Compound, Symmetry, System, Method, Remark, Result, expt.
As1 Se3 Ta3, P63/m, -, r2SCAN, -, bulk resistivity times mean free path along the axis where the product is largest 89.0 ×10⁻¹⁶ Ω m², -
Cr2 Fe3 O24 P6 Sb1, P1, -, HSE06, -, calculated minimum direct band gap 1.75 eV; calculated fundamental gap including spin–orbit effects 1.74 eV, -
B6 Ni21 W2, Fm-3m, -, r2SCAN, -, mean atomic volume 10 Å^3/atom, -
O5 Si2 Zn1, Pc, -, r2SCAN, -, calculated bandgap energy 3.9 eV, -
Au4 Hf1 Mn1, P4/mmm, -, r2SCAN, -, Hf local moment -0.05 μB; Mn local moment 4.26 μB, -
Co1 Ga3 Ir4, I4/mmm, -, r2SCAN, -, C11 401 GPa; C12 157 GPa; C13 191 GPa; C33 366 GPa; C44 120 GPa; C66 83.7 GPa, -
Li2 Mg1 Se4 Zr1, P2/m, -, PBEsol, -, frequency of the lowest Γ-point optical mode (negative values denote imaginary frequencies) 47.52 cm⁻¹, -
Ba1 Bi4 Mg5, P-3m1, Mg_i center, r2SCAN+rVV10 with HSE06 band edges, further charges may be stable, trap level Et − Ev (2+/+) 0.56 eV; trap depth Ec − Et (2+/+) 0.03 eV; trap level Et − Ev (+/0) 0.58 eV; trap depth Ec − Et (+/0) 0.01 eV, -
Lu1 Ni1, Cmcm, -, r2SCAN, -, net transport spin polarization along the majority-spin direction 0.00 %; minimum plasma frequency over all directions 3.59 eV; highest Drude plasma frequency along any direction 5.53 eV; resistivity–MFP product 11.7 10⁻¹⁶ Ω m²; best-axis ρλ product 8.4 10⁻¹⁶ Ω m²; worst-axis ρλ product 20.2 10⁻¹⁶ Ω m², -
Ir3 Ni7 Si4, C2/m, -, r2SCAN, -, "ε″ (interband, 3 eV) 12; ε″ (interband, 5 eV) 7.5", -
Pb3 S4 Zn2, R-3m, -, r2SCAN+rVV10, -, shear modulus μ 22 GPa; Young's modulus 59 GPa, -
MgPdZn, Cmcm, -, r2SCAN, -, "ε″ (interband, 3 eV) 7.7; ε″ (interband, 5 eV) 5.2", -
Hf5Co2Ir, I4/mcm, -, r2SCAN, -, Co-site Vzz 5.33 ×10²¹ V/m²; EFG asymmetry parameter η at the Co site 0.73; Co NQCC (absolute value) 54.2 MHz; highest nuclear quadrupole resonance frequency of cobalt 11.0 MHz, -
Ge4 Pd3 Y2 Zn1, P-4m2, -, r2SCAN, -, 400–700 nm absorption cross section per volume of a sphere in water in the small-particle limit 18 μm²/μm³; 700–1350 nm absorption cross section per volume of a sphere in water in the small-particle limit 7.1 μm²/μm³, -
Cs1 Ga1 Se3, P21/c, -, r2SCAN+rVV10, -, mean atomic volume 32 Å^3/atom, volume = 32.34 Å³/atom (diffraction)
Ag1 In3 Y3, C2/m, -, r2SCAN, -, In 5p electron count per atom (filled states) 2.6; mean energy of the filled indium 5p states measured from the Fermi level -1.94 eV, -
Ba1 O4 S1, I41/amd, -, AM05, -, reciprocal of the direction-averaged inverse hole effective mass 5.186 m0, -
C15 NbCo2(110) slab, -, "outermost layer a half-occupied layer of Co, subsurface NbCo", r2SCAN, -, azimuthally averaged tensile surface stress 1.9 N/m, -
Ni5 Ru4, I4/mmm, -, HSE06, -, mean atomic volume 12 Å^3/atom, -
Al3 Nb1 Rh2(110) slab, P4/mmm, film 4.2 angstroms in thickness, HSEsol+SOC, -, calculated bandgap energy 0.0 eV, -
Ag2AuIn, I-4m2, -, r2SCAN, -, C11 125 GPa; C12 82.6 GPa; C13 101 GPa; C33 115 GPa; C44 41.9 GPa; C66 24.8 GPa, -
Cd2 Cu1 Ga1 Te4, I-42m, -, r2SCAN and r2SCAN+rVV10, -, ordinary refractive index 3.086; n (E ∥ c) 3.054, -
Ba3 C1 F7 O3 Sc1, Cmcm, -, r2SCAN, -, conduction-band effective mass 39.00 m0, -
ordered AlAs0.8Sb0.2, I-4, +1.6% axial strain along [001] at fixed cross-section, HSE06, -, calculated bandgap energy 2.0 eV, -